Computed values

1. Cr1 Mg1 O4 (110) (Cmcm, orthorhombic), O-terminated, with Cr and 2 O beneath, from the bulk band edges: r²SCAN surface electron affinity (EA) 7.27 eV
2. Lu2 Se1 (P6₃/mmc, hexagonal): r²SCAN work of adhesion at the interface with Mg(0001) calculated with the r2SCAN functional 1.51 J/m2, γ_int with Mg(0001) (r2SCAN) 0.31 J/m2, W_ad/W_coh with Mg(0001) (r2SCAN) 1.24
3. C1 Cl2 N2 Sr2 (C2/m, monoclinic), V_Sr defect: r2SCAN with HSE06 band edges luminescence band width at room temperature for capture of an electron by the defect with charge -1 0.60 eV
4. Cl13 Li6 Ta3 (111) (Fm-3m, cubic): r²SCAN surface formation energy 0.15 J/m2
5. Ni3Zn2 (R-3m): r²SCAN formation enthalpy -0.12 eV per atom
6. As3 Ge2 Si1 (C2/m, monoclinic): r2SCAN and r2SCAN+rVV10 electronic contribution to the dielectric constant 11.4, ionic dielectric constant 0.78, refractive index (RI) 3.37, birefringence 0.390, sub-gap reflectivity R 0.294, electronic contribution to the polarizability 26.0 Å³ per formula unit
7. TaNbV2O6 (R3): r2SCAN+U shifted to the HSE06 gap calculated E_onset − E_g 0.17 eV, direct absorption onset at α = 10 μm⁻¹ 1.78 eV, α_dir(589 nm) 7.6 per μm, theoretical maximum power conversion efficiency of a 0.5 μm thick solar cell from direct absorption 27.4 %
8. Cd1 O6 Te1 Th1 (P-31c, trigonal): r²SCAN convex hull distance ΔE_hull 27 meV per atom, E_coh 5.09 eV per atom, ρ_calc 7.43 g/cm^3, formation enthalpy with spin-orbit coupling -2.156 eV per atom
9. Ba6 O1 Sb3 (Cmc2₁, orthorhombic): r2SCAN+rVV10 calculated band gap E_g 0.00 eV
10. C₂H₁₀Cl₂N₂ (P2₁/c, monoclinic): r2SCAN+rVV10 shifted to the HSE06 gap direct absorption onset at α = 1 μm⁻¹ 7.12 eV, calculated E_onset − E_g 0.29 eV, direct absorption onset at α = 10 μm⁻¹ 7.33 eV, α_dir(589 nm) 0.00 per μm, theoretical maximum power conversion efficiency of a 0.5 μm thick solar cell from direct absorption 0.0 %
11. β-V₂O₅, under uniaxial strain of -1.2% in the [100] direction: HSE06+D3(BJ) lowest zone-center optical phonon frequency (negative if imaginary) 100.0 cm^-1
12. As2 Fe1 O6 (P-31m, trigonal): r2SCAN+U calculated band gap E_g 1.87 eV
13. Al2 Cs4 O6 (C2/m, monoclinic): r2SCAN0 formation enthalpy -2.18 eV per atom
14. Al1 Rh8 (I4/mmm, tetragonal): r²SCAN (remark: metallic, and in good metals electrons carry most of the heat) B/G ratio 2.10, longitudinal sound velocity 6.09 km/s, transverse sound velocity 3.29 km/s, mean sound speed 3.67 km/s, Θ_D 456 K, theoretical minimum κ_L 1.2 W/(m·K)
15. B2 La3 N4 (Immm, orthorhombic): r²SCAN near-Fermi-level density of states (DOS, window half-width ≈ 0.2 eV) 0.116 states/eV per atom
16. Cl4 Mn1 Rb2 (I4/mmm, tetragonal): r2SCAN+U+rVV10 V/N 28.9 Å³/atom [experiment: volume 29.40 Å³/atom (diffraction)]
17. Ti4CN (P21/c): r²SCAN elastic stiffness constant C11 353 GPa, elastic stiffness constant C12 147 GPa, elastic stiffness constant C13 111 GPa, elastic stiffness constant C22 331 GPa, elastic stiffness constant C23 124 GPa, elastic stiffness constant C33 396 GPa
18. Ba2BiSbO6 (R-3): vdW-DF formation enthalpy -2.16 eV per atom
19. Au1 Cd2 La1 Pt1 (I4mm, tetragonal): r²SCAN interband imaginary permittivity ε″ at 0.5 eV 86, interband imaginary permittivity ε″ at 0.75 eV 52, interband imaginary permittivity ε″ at 1 eV 42, interband imaginary permittivity ε″ at 1.25 eV 20, interband imaginary permittivity ε″ at 1.5 eV 16, interband imaginary permittivity ε″ at 2 eV 10
20. Mo1 Ru3 V2 (P4/mmm, tetragonal): r²SCAN C_abs/V of a small sphere in water (400–700 nm) 6.9 μm²/μm³, C_abs/V of a small sphere in water (700–1350 nm) 2.7 μm²/μm³
21. CsSmSiS4 (P212121), Al on Si's site: r2SCAN+rVV10 with HSE06 band edges luminescence band width at room temperature for capture of an electron by the defect with charge 0 0.58 eV
22. Cs2HgU3S8 (Cm): r2SCAN+rVV10 net spin moment μ_S from a spin-orbit calculation 3.68 μB per formula unit
23. Fe5 Ni1 Pd1 Pt1 (Imma, orthorhombic): EAM (force field) bulk modulus B 149 GPa
24. Bi1 Na1 Zn1 (F-43m, cubic): r2SCAN+rVV10 V/N 24.6 Å³/atom
25. VCr4Mn5 (P4/mmm): r²SCAN C_abs/V of a small sphere in water (400–700 nm) 12 μm²/μm³, C_abs/V of a small sphere in water (700–1350 nm) 8.3 μm²/μm³
26. ordered In₀.₂Al₀.₈P₀.₆As₀.₄ (Imm2, orthorhombic), -2.4% (001) biaxial strain: GFN1-xTB (tight binding) lowest zone-center optical phonon frequency (negative if imaginary) 49.43 cm^-1
27. Al2 Ge1 Se4 (Cccm, orthorhombic): r²SCAN V_zz(Al) -0.97 ×10²¹ V/m², η_Q(Al) 0.53, Al quadrupolar coupling magnitude 3.43 MHz, Al NQR frequency ν_NQR (highest line) 0.978 MHz, V_zz(Ge) -1.74 ×10²¹ V/m², η_Q(Ge) 0.49
28. Cl6 Cu1 Pd1 Rb2 (Fm-3m, cubic): PBEsol near-Fermi-level density of states (DOS, window half-width ≈ 0.4 eV) 0.221 states/eV per atom, shear modulus (VRH average) 12.66 GPa, aggregate Young's modulus Y (VRH) 34.86 GPa, frequency of the highest optical mode at Γ in the computed cell 287.1 cm^-1, Hill-averaged Poisson ratio 0.378, longitudinal sound speed in the polycrystalline material 3.983 km/s
29. Ir6 Mn1 Sc5 (Immm, orthorhombic): r²SCAN elastic stiffness constant C11 300 GPa, elastic stiffness constant C12 139 GPa, elastic stiffness constant C13 110 GPa, elastic stiffness constant C22 271 GPa, elastic stiffness constant C23 138 GPa, elastic stiffness constant C33 300 GPa
30. Pd1 Si2 Ta2 (Immm, orthorhombic): PBEsol lowest zone-center optical phonon frequency (negative if imaginary) 77.59 cm^-1
31. Ba(OH)₂·H₂O (Pmc2₁, orthorhombic), holes: r2SCAN + spin-orbit coupling S (900 K, doping 1e+18 cm⁻³) 871 uV/K, S (900 K, doping 1e+19 cm⁻³) 673 uV/K, S (900 K, doping 1e+20 cm⁻³) 474 uV/K, S (900 K, doping 1e+21 cm⁻³) 276 uV/K
32. Nb2 Te3 (P2₁/m, monoclinic): MS0 (remark: doubtful: it includes the strain energy of another functional's geometry) formation enthalpy -0.46 eV per atom